DFT results

r2SCAN predicts that Mn2Cu3Si (P63/mmc) has a density of 7.09 g/cc, an E_hull (compound itself excluded from the hull) of -10 meV/atom, a cohesive energy per atom of 3.99 eV/atom and a density of states at the Fermi level of 0.36 per eV per atom.
PBEsol gives tetragonal Al2BaSi2 (No. 139) a density of 3.865 g/cc, a mean NN distance of 2.719 Å, a lattice parameter a of 4.245 Å, a lattice constant c of 11.80 Å and a mean bond length between the Al site and its 4 nearest neighbours of 2.558 Å.
r2SCAN gives tetragonal ZnHg2IrOs2 (No. 123) a density of 18.05 g/cc, an E_hull (compound itself excluded from the hull) of 821 meV/atom, a cohesive energy per atom of 3.55 eV/atom and a density of states at the Fermi level of 0.66 per eV per atom.
r2SCAN predicts that AuScO2 (R-3m) has a density of 8.24 g/cc, an E_hull (compound itself excluded from the hull) of 13 meV/atom and a cohesive energy per atom of 5.71 eV/atom.
PBE gives RbMnO2 (I-42d) a density of 4.21 g/cc and a cohesive energy per atom of 4.30 eV/atom.
In the lab, UAl4 (Imma) shows a density of 6 g/cm³ (293 K). r2SCAN predicts that UAl4 (Imma) has a density of 6.04 g/cc, an E_hull (compound itself excluded from the hull) of -2 meV/atom, a cohesive energy per atom of 4.20 eV/atom and a density of states at the Fermi level of 0.33 per eV per atom.
r2SCAN+rVV10 gives orthorhombic MnGd2C2Br (No. 38) a density of 7.20 g/cc, a cohesive energy per atom of 5.55 eV/atom and a density of states at the Fermi level of 0.387 per eV per atom.
r2SCAN+rVV10 predicts that rhombohedral Hf2GeTe2 (No. 160) has a density of 8.60 g/cc, a cohesive energy per atom of 5.31 eV/atom and a density of states at the Fermi level of 0.238 per eV per atom.
r2SCAN predicts that trigonal Ba2OF2 (No. 164) has a density of 5.39 g/cc, an E_hull (compound itself excluded from the hull) of 43 meV/atom and a cohesive energy per atom of 5.30 eV/atom.
r2SCAN predicts that tetragonal FeScC2 (No. 129) has a density of 5.00 g/cc, an E_hull (compound itself excluded from the hull) of 37 meV/atom, a cohesive energy per atom of 6.27 eV/atom and a density of states at the Fermi level of 0.27 per eV per atom.
r2SCAN predicts that LaAsO4 (I41/a) has a density of 5.77 g/cc, an E_hull (compound itself excluded from the hull) of 8 meV/atom and a cohesive energy per atom of 5.63 eV/atom.
r2SCAN gives CsCl2 (P42/nmc) a density of 2.82 g/cc, an E_hull (compound itself excluded from the hull) of 54 meV/atom and a cohesive energy per atom of 2.62 eV/atom.
r2SCAN+U+rVV10 predicts that monoclinic CoTl2Br4 (No. 11) has a density of 5.88 g/cc and an E_hull (compound itself excluded from the hull) of 6 meV/atom.
r2SCAN predicts that tetragonal Fr2PoI4Br2 (No. 139) has a density of 5.29 g/cc and an E_hull (compound itself excluded from the hull) of 7 meV/atom.
Experimentally, Ru2USi2 (I4/mmm) has a density of 10.1 g/cm³ (body-centred tetragonal). PBE gives tetragonal Ru2USi2 (No. 139) a density of 10.00 g/cc, an E_hull (compound itself excluded from the hull) of -29 meV/atom, a cohesive energy per atom of 6.45 eV/atom and a density of states at the Fermi level of 0.95 per eV per atom.
r2SCAN+rVV10 predicts that TlZnCl3 (P63/mmc) has a density of 5.20 g/cc, an E_hull (compound itself excluded from the hull) of 20 meV/atom and a cohesive energy per atom of 2.94 eV/atom.
r2SCAN+U gives triclinic Fe2NaO4 (No. 2) a density of 3.94 g/cc.
r2SCAN predicts that rhombohedral HgLuKTe3 (No. 166) has a density of 6.29 g/cc, an E_hull (compound itself excluded from the hull) of 33 meV/atom and a cohesive energy per atom of 3.16 eV/atom.
In experiments on PbAgLi2 (F-43m), a = 6.678 Å (Li2EX series). PBEsol predicts that cubic PbAgLi2 (No. 216) has a density of 7.545 g/cc, a mean NN distance of 2.865 Å, a lattice parameter a of 6.616 Å and a mean bond length between the Pb site and its 8 nearest neighbours of 2.865 Å.
r2SCAN+rVV10 predicts that SrMgC (Pnma) has a density of 3.49 g/cc and a cohesive energy per atom of 3.51 eV/atom.
Experimentally, Cs2TeI6 (Fm-3m) has a density of 4.83 g/cm³ (K2PtCl6 type, calculated from X-ray cell, X-ray powder diffraction). PBE gives vacancy-ordered double perovskite cesium hexaiodotellurate a density of 4.35 g/cc, an E_hull (compound itself excluded from the hull) of -64 meV/atom and a cohesive energy per atom of 2.14 eV/atom.
r2SCAN gives tetragonal Sn2Cu6Na (No. 123) a density of 6.97 g/cc, an E_hull (compound itself excluded from the hull) of 75 meV/atom, a cohesive energy per atom of 3.43 eV/atom and a density of states at the Fermi level of 0.45 per eV per atom.
Experiment gives PbTiO3 (macedonite, tetragonal, P4mm) a density of 7.82 g/cm³ (natural mineral). PBEsol gives PbTiO3 (I4/mcm) a density of 8.351 g/cc, a mean NN distance of 2.105 Å, a lattice parameter a of 5.537 Å, a lattice constant c of 7.864 Å and a mean bond length between the Pb site and its 8 nearest neighbours of 2.719 Å.
r2SCAN gives NaBi(BO3)2 (R-3) a density of 5.08 g/cc, an E_hull (compound itself excluded from the hull) of 28 meV/atom and a cohesive energy per atom of 5.23 eV/atom.